First-principles data

DFT-r2SCAN run on NbCoRuIn [F4̄3m] finished: largest local spin moment inside an integration sphere = 1.57 μB
r2SCAN+rVV10 with HSE06 band edges run on GaN(110) (F4̄3m) with a GaSb(110) (F4̄3m) overlayer finished: band offset VBM(film) − VBM(substrate) = 2.15 eV, band offset CBM(film) − CBM(substrate) = -0.24 eV
r2SCAN with spin–orbit coupling run on lithium scandium pyrophosphate [P2₁], conduction electrons (remark: The electrons are so heavy that they may hop rather than move in bands, which the calculation assumes) finished: thermoelectric power (TEP) at room temperature with doping of 1e+18 per cubic centimetre = -675 μV/K, thermoelectric power (TEP) at room temperature with doping of 1e+19 per cubic centimetre = -477 μV/K, thermoelectric power (TEP) at room temperature with doping of 1e+20 per cubic centimetre = -281 μV/K, thermoelectric power (TEP) at room temperature with doping of 1e+21 per cubic centimetre = -102 μV/K
PET-OMat-S (machine-learned potential) run on Rb₂FeF₅ [P4/mmm], uniaxial strain ε = +1.5% along [001] finished: total energy per atom referenced to zero strain = 1.052 meV/atom, stress along the uniaxial loading direction (positive for tension) = 1.118 GPa
DFT (LDA) run on MgZnRb2F6 [Fm-3m] finished: V/N = 12.8 Å3/atom
DD-RSH-CAM run on Pb₂(BO₃)Br [P321], bromine vacancy defect (VBr) finished: (+1/0) level relative to the valence band maximum = 4.21 eV, (+1/0) level's depth below the conduction band minimum = 1.05 eV, (0/−1) level relative to the valence band maximum = 4.56 eV, (0/−1) level's depth below the conduction band minimum = 0.69 eV
DFT-r2SCAN run on Ca2Pt3Au4 [Fmmm] finished: D_calc = 14.1 g/cm3
r2SCAN with HSE06 band edges run on TaB₂/AlN(101̄0) interface (remark: this method failed its lab check) finished: n-type barrier height = 2.43 eV, p-type barrier height = 3.18 eV
DFT-HSE06 run on CaF2, B migration by the interstitial mechanism, fluorite-type, charge -1, unpaired electrons: 2 (remark: this method missed its lab check) finished: 3D migration barrier = 1.14 eV
DFT-r2SCAN run on Y2MgRh4Ge3 [P-4m2] finished: plasma frequency = 3.99 eV, root-mean-square Fermi velocity = 4.46 ×10⁵ m/s, interconnect figure of merit ρλ = 15.0 ×10⁻¹⁶ Ω m², minimum plasma frequency = 3.69 eV, largest principal value of ωp = 4.14 eV, resistivity × MFP along the best axis = 13.6 ×10⁻¹⁶ Ω m²
DFT-r2SCAN run on Y₇C₂Sb₃ [Cmmm] finished: centroid of the occupied Sb 5p PDOS (EF = 0) = -3.30 eV
DFT-r2SCAN run on NbMnRuZn [F4̄3m] finished: net magnetic moment μ = 0.00 μ_B/atom
DFT-r2SCAN run on BaMgPd [P4/nmm] finished: electric field gradient Vzz at Ba = 2.20 ×10²¹ V/m², electric field gradient asymmetry η at the barium nucleus = 0.00, absolute value of the nuclear quadrupole coupling constant of barium = 12.6 MHz, highest-frequency Ba NQR line = 6.28 MHz, electric field gradient Vzz at Mg = 0.47 ×10²¹ V/m², electric field gradient asymmetry η at the magnesium nucleus = 0.00
r2SCAN+rVV10 run on CsTbCdSe₃ [Cmcm] finished: cesium 5p occupation number per atom = 6.0, occupied Cs 5p band center relative to the valence band maximum = -7.91 eV, terbium 5d occupation number per atom = 1.9, cadmium 4d occupation number per atom = 10, occupied Cd 4d band center relative to the valence band maximum = -8.06 eV, selenium 4p occupation number per atom = 4.9
r2SCAN and r2SCAN+rVV10 run on ordered MgTe₀.₅Se₀.₅ [P3m1] finished: refractive index n⊥ for polarisation normal to c = 2.152, refractive index nc (E ∥ c) = 2.176
r2SCAN+rVV10 run on Li4B2O5 [C2/c] finished: D_calc = 2.25 g/cm3, decomposition energy (negative if stable) = 46 meV/atom, atomisation energy per atom = 5.49 eV/atom
DFT-r2SCAN run on Zr₄PdAu [Cmmm] finished: CIELAB lightness L* = 83, CIELAB a* (+ red, − green) = 2, b* = 3, chroma C* = 4
r2SCAN+rVV10 with HSE06 band edges run on rubidium cadmium chloride [Pnma], chlorine self-interstitial (Clᵢ) finished: E_ZPL (electron capture, initial charge 0) = 2.95 eV, relaxation energy E_rel (electron capture, initial charge 0) = 1.22 eV, mean phonon energy of the q → q − 1 electron-capture transition with q = 0 = 26 meV, Huang–Rhys factor S (lower bound, electron capture, q = 0) = 46.2, classical electron capture barrier for charge state 0 = 0.62 eV, PL peak position for radiative electron capture by the 0 charge state = 1.73 eV
r2SCAN with spin–orbit coupling run on ordered CdSe₀.₅S₀.₅ [P4̄m2], holes finished: thermoelectric power (TEP) at 900 K with doping of 1e+18 per cubic centimetre = 712 μV/K, thermoelectric power (TEP) at 900 K with doping of 1e+19 per cubic centimetre = 517 μV/K, thermoelectric power (TEP) at 900 K with doping of 1e+20 per cubic centimetre = 324 μV/K, thermoelectric power (TEP) at 900 K with doping of 1e+21 per cubic centimetre = 159 μV/K
r2SCAN+U run on chromium vanadate-III finished: root-mean-square displacement of oxygen atoms along a at 298 K = 0.080 Å, rms vibrational amplitude of O in the b direction at 298 K = 0.080 Å, rms thermal displacement of O atoms parallel to c at 298 K = 0.079 Å
DFT-r2SCAN run on ordered Ca₂NCl₀.₅I₀.₅(112̄0) surface [R3̄m], 7.4 Å thick layer finished: surface EA = 1.64 eV
rVV10 run on orthorhombic silicon diarsenide, gallium replacing silicon (GaSi) (site 1 of 2), 1 of 16 replaced finished: substitutional energy = 0.22 eV
PBEsol+DMFT at 600 K with a fixed double counting, paramagnetic run on ZrTi₂Ga₄ [I4/mmm] finished: DMFT gap in the paramagnetic phase = 0.0 eV, DMFT mass renormalization = 1.20, Sommerfeld parameter γ per f.u. in dynamical mean-field theory (DMFT) = 14.3 mJ/(mol K²), equal-time local moment from DMFT = 1.655 μB, long-time μ_loc (DMFT) = 0.23 μB
DFT-r2SCAN run on IrSn4 [P3121], at 600 K (remark: metallic, and in good metals electrons carry most of the heat; the lattice part leaves out scattering by electrons, so may be too high) finished: lattice thermal conductivity along the a axis within a single 100 nm grain = 1.1 W m⁻¹ K⁻¹, phonon thermal conductivity in the b direction inside one 100 nm grain = 1.1 W m⁻¹ K⁻¹, grain-interior phonon thermal conductivity parallel to c at 100 nm grain size = 1.3 W m⁻¹ K⁻¹
HSE06 with spin–orbit coupling run on elpasolite-type (NH₄)₂NaAlF₆, conduction electrons finished: thermoelectric power (TEP) at 900 K with doping of 1e+18 per cubic centimetre = -556 μV/K, thermoelectric power (TEP) at 900 K with doping of 1e+19 per cubic centimetre = -359 μV/K, thermoelectric power (TEP) at 900 K with doping of 1e+20 per cubic centimetre = -173 μV/K
DFT-r2SCAN run on Cu₂SiSe₃ [Cc] finished: unit cell dimension a = 6.678 Å, lattice parameter b = 11.73 Å, unit-cell parameter c = 6.680 Å, D_calc = 5.247 g/cm3, average nearest-neighbor distance ⟨dNN⟩ = 2.321 Å, lattice angle β of the conventional cell = 108.5 degrees [lab value: a = 6.669, b = 11.797, c = 6.633 Å (single crystal, single-crystal X-ray diffraction, on the paper's own axes), density = 5.237 g/cm³ (β, monoclinic, X-ray density)]
DFT-r2SCAN run on Ce3WN6 [Cmc21] finished: nitrogen 2p occupation number per atom = 3.8, occupied N 2p band center relative to the valence band maximum = -1.93 eV
r2SCAN+rVV10 run on amorphous Sn₂₆.₇Hf₆.₇O₆₆.₇ (remark: a learned potential made the glass; this method failed its lab check; its conductivities tend to be low) finished: thermal conductivity at 100 K from Allen-Feldman theory = 0.418 W m⁻¹ K⁻¹, thermal conductivity at 150 K from Allen-Feldman theory = 0.566 W m⁻¹ K⁻¹, thermal conductivity at 200 K from Allen-Feldman theory = 0.674 W m⁻¹ K⁻¹, thermal conductivity at 250 K from Allen-Feldman theory = 0.751 W m⁻¹ K⁻¹, thermal conductivity at 400 K from Allen-Feldman theory = 0.875 W m⁻¹ K⁻¹, thermal conductivity at 500 K from Allen-Feldman theory = 0.913 W m⁻¹ K⁻¹
DFT-r2SCAN run on K₂La₂IrO₇ [R3̄c] finished: E_coh (SOC) = 5.32 eV/atom
DFT-r2SCAN run on NiGaS₂ [P4̄m2] finished: computed VBM-to-CBM gap of the insulating spin channel = 1.01 eV
r2SCAN with HSE06 band edges run on SrVO2(SeO3)F [Pbca], O on F's site finished: (+1/−1) level relative to the valence band maximum = 1.90 eV, (+1/−1) level's depth below the conduction band minimum = 2.58 eV
DFT-r2SCAN run on Yb2HgO4 [C2/m] finished: average Yb Bader charge = 2.15 e, average Hg Bader charge = 0.86 e, average O Bader charge = -1.29 e